DFT results

| Crystal | Space group | System | observed | Theory | Remark | Result |
|---|---|---|---|---|---|---|
| ScAlP2 | No. 156 | - | - | DFT-PBEsol | without LO-TO splitting | top optical phonon 387 cm⁻¹ |
| NbIrSb | No. 216 | - | - | DFT-r2SCAN | - | density 11.19 g/cm³; energy above competing phases 167 meV/atom; cohesive energy 5.80 eV/atom; states at Fermi level 0.61 per eV per atom |
| cupric bromide | No. 15 | - | - | DFT-HSE06 | - | computed least direct gap 0.61 eV |
| lead diiodide | No. 63 | - | PbI2 (P-3m1): formation enthalpy = -42 kcal/mol, or -0.607 eV/atom (298 K) | DFT-PBE | - | energy of formation -0.55 eV per atom |
| ordered K0.5Na0.5ScTe2 | No. 166 | - | - | DFT-r2SCAN | - | electronic permittivity by r2SCAN 7.53 |
| Tl2PtAs2S6 | No. 147 | - | - | DFT-r2SCAN | - | density-of-states mass of the electrons 2.98 mₑ; electron mass in the lightest direction 0.66 mₑ; electron mass in the heaviest direction 1.00 mₑ; electrons' distance to the next band at their edge 0.95 eV; density-of-states mass of the holes 2.28 mₑ; hole mass in the lightest direction 1.79 mₑ |
| CaZn5 | No. 191 | - | - | DFT-PBEsol | - | density of states within about 0.2 eV of the Fermi level 0.352 states/eV per atom; shear modulus (Hill average) 46.98 GPa; Young's modulus (Hill average) 116.0 GPa; elastic constant C11 119.8 GPa; elastic constant C12 45.38 GPa; elastic constant C13 39.25 GPa |
| HfTaNb2N4 | P2/m | - | - | PET-OMAD-S (machine-learned potential) | - | lowest optical phonon at the zone centre (negative if imaginary) -238.7 cm⁻¹ |
| Cs2MnF6 | Fm-3m | - | - | r2SCAN+U+rVV10 | the magnetic order is undecided | largest atomic moment 2.50 μB; magnetisation 0.20 T; lead of parallel spins over the best other order 0.0 meV per magnetic atom |
| TlMoO3(IO3) | No. 33 | - | - | DFT-r2SCAN | - | density 5.95 g/cm³; energy above competing phases 3 meV/atom; cohesive energy 4.13 eV/atom |
| 2H-zinc(II) sulfide | - | - | band gap = 3.91 eV (2H, 2 K, gap at Gamma) | HSE06@PBE | - | computed smallest direct gap 3.219 eV |
| c-boron nitride | - | (111) biaxial strain, ε = -1% | unstrained BN (F-43m): volume = 5.91 Å³/atom (diffraction) | PET-OMat-S (machine-learned potential) | - | volume 5.8 Å³ per atom |